Computed values

Experimentally, YGa (Cmcm) has a volume of 23.79 Å³/atom (diffraction). We ran PET-OMat-S (machine-learned potential) on YGa in Cmcm and found that its volume is 24.1 Å³/atom.
In experiments on TaSe2 (P63mc), the volume is 21.75 Å³/atom (diffraction). When 4Hc-tantalum diselenide is calculated with r2SCAN+rVV10, the volume is 22.3 Å³/atom.
We ran r2SCAN+rVV10 on Li2TeS3 in P21/c and found that its volume is 20.1 Å³/atom.
When MgNb in P4/nmm is calculated with r2SCAN meta-GGA, the volume is 20.4 Å³/atom.
When Cs6RaBr8 in R-3 is calculated with r2SCAN+rVV10, the volume is 45.2 Å³/atom.
When LaPtNiAl in R3m is calculated with HISS+SOC, the volume is 19.7 Å³/atom.
We ran PET-OMat-S (machine-learned potential) on Fe3Pt2Ni3 in R3m and found that its volume is 12.7 Å³/atom.
Experimentally, unstrained SrAl2O4 (P21) has a volume of 13.71 Å³/atom (diffraction). We ran rigid-ion Morse (force field) on monoclinic strontium aluminate ((010) plane strained biaxially by -0.5%) and found that its volume is 13.2 Å³/atom.
We ran HISS on MnFeZn4 in P4/mmm and found that its volume is 14.6 Å³/atom.
When ordered Sn0.25Ge0.5Si0.25O2 in Cmmm (+1.6% axial strain in the [010] direction) is calculated with r2SCAN meta-GGA, the volume is 9.7 Å³/atom.
When PbSn(AsO4)2 in C2/m is calculated with r2SCAN meta-GGA, the volume is 14.5 Å³/atom.
When MnAlTeO6 in C2/c is calculated with r2SCAN+U, the volume is 10.3 Å³/atom.
We ran r2SCAN meta-GGA on CaAu3Zn2 in Cmcm and found that its volume is 20.1 Å³/atom.
When FePd5 in Cmmm is calculated with r2SCAN meta-GGA, the volume is 14.6 Å³/atom.
When Mg3NiNb2O9 in P321 is calculated with r2SCAN meta-GGA, the volume is 10.7 Å³/atom.
When TlIn2N3O6 in C2 is calculated with r2SCAN meta-GGA, the volume is 15.9 Å³/atom.